Calculated properties

When Ag4 La3 Zn2 [C2/m, #12] is calculated with DFT (r2SCAN), the volume is 24.0 Å³ per atom.

We ran DFT (r2SCAN) on Y8AgGe5 [I-4] and found that its volume is 24.9 Å³ per atom.

We ran r2SCAN+rVV10 on KSr2USe5 [Immm] and found that its volume is 33.1 Å³ per atom.

When HfV2MoO10 [Pmn21] is calculated with r2SCAN+rVV10, the volume is 16.7 Å³ per atom.

We ran PET-OMAD-S+D3(BJ) (machine-learned potential) on Ba2 Ca1 O3 [C2/c, #15] and found that its volume is 19.1 Å³ per atom.

We ran r2SCAN+rVV10 on Hf1 P2 S8 [P-4n2, #118] and found that its volume is 25.1 Å³ per atom.

When Au1 V1 [P4/mmm, #123] is calculated with DFT (r2SCAN), the volume is 15.2 Å³ per atom.

When Fe5 Ga1 Pb2 [I4/mmm, #139] is calculated with PET-OMat-S (machine-learned potential), the volume is 15.6 Å³ per atom.

When Co2 F6 Fe1 [P42/mnm, #136] is calculated with r2SCAN+U, the volume is 11.9 Å³ per atom.

When L12 VPd3 (+3% uniaxial strain parallel to [001]) is calculated with TPSS, the volume is 14.6 Å³ per atom. In the lab, unstrained VPd3 (I4/mmm) shows a volume of 14.34 Å³/atom (diffraction).

We ran DFT (r2SCAN) on Cu1 Ga1 Ni6 [P4/mmm, #123] and found that its volume is 10.9 Å³ per atom.

We ran hybrid DFT (HSE06) on Mg1 Rh5 [R32, #155] ((0001) plane strained biaxially by -1.2%) and found that its volume is 13.6 Å³ per atom.